First-principles data

1. C16H12CoN2O6 (space group P2_1/c): r²SCAN+rVV10 electrons per atom (filled shells, C 2p) 2.5, band centre from the valence band top (filled shells, C 2p) -5.45 eV, electrons per atom (filled shells, O 2p) 4.8, band centre from the valence band top (filled shells, O 2p) -5.09 eV
2. Rb2TeF6 (space group I4/m): r2SCAN energy above hull 82 meV/atom, cohesive energy 3.56 eV/atom, density 3.67 g/cm³, formation energy with spin-orbit coupling -2.550 eV/atom
3. M-YTaO4 (space group C2/c), external pressure of 1.5 GPa: PBEsol volume 12.0 Å³ per atom [measured: YTaO4 (P2/c) at ambient pressure: volume = 12.21 Å³/atom (diffraction)]
4. intermetallic VCo2Rh (space group P4/mmm): r2SCAN colour CIELAB (L*) 86, colour CIELAB (a*) -2, colour CIELAB (b*) 0.00, colour CIELAB (C*) 2
5. intermetallic Sc4Ir5In (space group P4/mmm): r2SCAN wavelength (dip in reflectance) 410 nm, reflectance (dip in reflectance) 31 %
6. ordered SiSe0.5S1.5 (space group Cm), conduction-band electrons: r²SCAN with spin–orbit coupling highest power factor over relaxation time (300 K) 7.0 ×10¹⁰ W/(m K² s), highest power factor over relaxation time (600 K) 18 ×10¹⁰ W/(m K² s), highest power factor over relaxation time (900 K) 30 ×10¹⁰ W/(m K² s)
7. Cu3WO6 (space group Pa-3), at 300 K: r2SCAN frequency below which heat is carried (50%) 27 cm-1, frequency below which heat is carried (90%) 90 cm-1
8. copper aluminum sulfide CuAlS2 (space group P-4m2), at a temperature of 600 K: r2SCAN frequency below which heat is carried (50%) 45 cm-1, frequency below which heat is carried (90%) 149 cm-1